ClO2F (Cm, monoclinic) was studied in r2SCAN+rVV10, where its ΔEf equals -0.29 eV per atom.

Within HSE06, PON (Pna21) is found to have a calculated direct band gap of 6.72 eV.

The (101) surface of CuO (P42/mmc) (7.6 Å film) was studied in GGA-PBEsol, where its E_vac − EF equals 5.43 eV. Experiment gives CuO (C2/c) a work function of 5.34 eV (photoemission).

Within GGA-PBE, Dy2GeTe (R-3m) is found to have a ΔEf of -1.19 eV per atom.

Within r²SCAN, A-site-ordered perovskite Cu3CdMn4O12 is found to have a magnetic moment of 0.45 Bohr magnetons per atom.

Within r²SCAN, EuBi(BO3)2 (R-3, rhombohedral) (remark: the magnetic order is undecided) is found to have a maximum on-site magnetic moment of 6.01 Bohr magnetons, a volume magnetization μ0M of 0.54 T and a lowest energy among non-FM spin configurations, referenced to FM of 0.0 meV per magnetic atom.

Within an independent-particle absorption spectrum (r2SCAN+rVV10, shifted to HSE06's gap), orthorhombic CsPbBr3 (Pnma) (gap: HSE06, wavelength: 589, thickness: 500) is found to have a calculated offset of the absorption edge above Eg of 0.15 eV, a refractive index at 589 nm of 2.05 and an optical birefringence at 589 nm of 0.077.

CsNaS (P4/nmm, tetragonal) (0.5 GPa) was studied in HSE06@PBE, where its calculated direct band gap equals 3.842 eV.

AlBN2 (P-4m2, tetragonal) was studied in GGA-PBEsol, where its average electron effective mass equals 0.43 m₀.

Within r2SCAN+U, K4MnMo3O12 (P-1, triclinic) is found to have a calculated direct band gap of 3.00 eV.

Within r²SCAN, NiCr2Se2S2 (C2/m, monoclinic) is found to have a ΔE vs. competing phases of 19 meV per atom.

Within r²SCAN, AlInN2 (Cm) (+1.5% biaxial strain in the (001) plane) is found to have a lowest optical phonon frequency at Γ (imaginary shown as negative) of 99.28 cm^-1, an orientationally averaged electronic relative permittivity εr,∞ of 5.623 and a static refractive index n(0) averaged over directions of 2.371.

ZrBeP (P63/mmc) (no spin) was studied in r²SCAN, where its calculated energy gap equals 0.00 eV.

Within r²SCAN, ErScCuZn (P4/nmm, tetragonal) is found to have a mean atomic volume of 19.2 Å³ per atom.

Within r²SCAN, ThHf2 (P6/mmm) is found to have a magnetic moment of 0.00 Bohr magnetons per atom.

The (210) facet of ThCoSn (Pnma, orthorhombic) was studied in RPBE (remark: on (210), nearest to Co), where its RPBE dissociative adsorption energy of N2 (adjacent fragments) equals -0.87 eV.

Within PET-OMat-S (machine-learned potential), WRuN (P4/nmm) is found to have a mean atomic volume of 11.6 Å³ per atom.

Within an optimally tuned hybrid (PBE-based, with a spin-orbit correction), Hg2SO4 (Pmma, orthorhombic) is found to have a calculated lowest direct band gap minus fundamental band gap from the optimally tuned hybrid of 0.92 eV.

antifluorite Na2Se (under biaxial strain of +0.5% in the (111) plane) was studied in GGA-PBEsol (remark: without LO-TO splitting), where its highest optical phonon frequency at Γ equals 176 cm^-1.

MnOs3 (Pmma, orthorhombic) was studied in r²SCAN, where its crystallographic density Dx equals 18.99 g/cc, its atomisation energy per atom equals 6.91 eV per atom and its density of states at the Fermi level equals 0.59 per eV per atom.

ZrO2 (P42/nmc) was studied in HSE06@PBE, where its calculated energy gap equals 6.06 eV. Measurements on ZrO2 (P42/nmc) find a band gap of 5.8 eV (tetragonal).

Within r²SCAN, Nb2Ni3CdSn3 (C222, orthorhombic) is found to have a magnetic moment of 0.00 Bohr magnetons per atom.

Within GGA-PBEsol, TiAg3 (P4/mmm, tetragonal) is found to have an electronic DOS in a window of about ±0.2 eV centered on the Fermi energy of 0.806 states/eV per atom, a mean Fermi velocity ⟨vF⟩ of 3.880 10⁵ m/s, a G_VRH of 35.07 GPa, an aggregate Young's modulus Y (VRH) of 96.04 GPa, a C11 of 172.1 GPa and a C12 of 87.40 GPa.

Within r²SCAN, V4OsSi3 (P-4m2, tetragonal) is found to have a mean atomic volume of 12.7 Å³ per atom.

CoU2S5 (C2/c, monoclinic) was studied in r²SCAN, where its magnetic moment equals 0.62 Bohr magnetons per atom.

Mg2(OH)3Br (P21/m, monoclinic) was studied in GGA-PBE, where its crystallographic density Dx equals 2.61 g/cc, its ΔE vs. competing phases equals -44 meV per atom and its atomisation energy per atom equals 4.02 eV per atom.

Within GGA-PBE, Li2NiAl3 (R-3m, rhombohedral) is found to have a magnetic moment of 0.00 Bohr magnetons per atom.

rock-salt ZnO (Fm-3m) (at 3 GPa) was studied in GGA-PBEsol, where its bulk modulus B equals 201 GPa. In the lab, ZnO (Fm-3m) shows a bulk modulus of 202.5 GPa (powder, 300 K, high-pressure X-ray diffraction).

Na6Si2O7 (P1, triclinic) was studied in r²SCAN, where its calculated energy gap equals 3.69 eV.

Within r²SCAN, CaRu2P2 (I4/mmm, tetragonal) is found to have an ω_log (r2SCAN) of 19.1 meV and an electron–phonon coupling constant times mean square phonon energy in r2SCAN of 209 meV².

Within GGA-PBE, AcCo (Cmcm, orthorhombic) (spin-unpolarized) is found to have a mean atomic volume of 26.7 Å³ per atom.

Within r²SCAN, braggite PdPt3S4 is found to have a mean atomic volume of 17.2 Å³ per atom.